DFT results

Crystal; Symmetry; experiment; Functional; Bulk modulus B0 [GPa]
tetragonal Li2B4O7 (dilithium tetraborate); I41cd; -; r2SCAN0, Reuss's bound, as under hydrostatic pressure; 39
B6P; Cmce; B6P (rhombohedral, alpha-boron related, R-3m): bulk modulus 192 GPa (powder, 300 K, synchrotron X-ray diffraction in diamond anvil cell); r²SCAN; 192